## TaTiMoRh in No. 99
GGA-PBEsol results
remark: without LO-TO splitting
highest phonon wavenumber at q = 0 (without LO–TO splitting): 292 cm⁻¹

## ZrNbGe2Sb2 in No. 99, ε_biax = -1% in the (001) plane
MACE-MPA-0 (machine-learned potential) results
remark: without LO-TO splitting
highest phonon wavenumber at q = 0 (without LO–TO splitting): 241 cm⁻¹

## Sr3Mn2TaO9 in No. 164
r2SCAN+U results
remark: has imaginary modes; without LO-TO splitting
highest phonon wavenumber at q = 0 (without LO–TO splitting): 869 cm⁻¹

## InGaO3 II
GGA-PBEsol results
remark: without LO-TO splitting
highest phonon wavenumber at q = 0 (without LO–TO splitting): 649 cm⁻¹

## CaIrGe2 in No. 166
MACE-MPA-0 (machine-learned potential) results
remark: without LO-TO splitting
highest phonon wavenumber at q = 0 (without LO–TO splitting): 181 cm⁻¹

## BaGaF5 in No. 15
r²SCAN results
remark: has imaginary modes; without LO-TO splitting
highest phonon wavenumber at q = 0 (without LO–TO splitting): 591 cm⁻¹

## PbSb2O6-type SrSb2O6 in P-31m
r²SCAN results
remark: without LO-TO splitting
highest phonon wavenumber at q = 0 (without LO–TO splitting): 665 cm⁻¹

## CaGa3AlThN6 in No. 1
GGA-PBEsol results
remark: without LO-TO splitting
highest phonon wavenumber at q = 0 (without LO–TO splitting): 746 cm⁻¹

## tiemannite (mercury selenide)
B3LYP results
remark: without LO-TO splitting
highest phonon wavenumber at q = 0 (without LO–TO splitting): 105 cm⁻¹
measured: highest zone-centre phonon = 132 cm⁻¹ (far-infrared reflectivity)

## HfTiNbIn in No. 99
GGA-PBEsol results
remark: without LO-TO splitting
highest phonon wavenumber at q = 0 (without LO–TO splitting): 245 cm⁻¹

## CdTe (cadmium telluride) in No. 156
r²SCAN results
remark: without LO-TO splitting
highest phonon wavenumber at q = 0 (without LO–TO splitting): 162 cm⁻¹
measured: CdTe (F-43m): highest zone-centre phonon = 141 cm⁻¹ (Raman scattering)

## NaAgF2 in No. 194
r²SCAN results
remark: without LO-TO splitting
highest phonon wavenumber at q = 0 (without LO–TO splitting): 400 cm⁻¹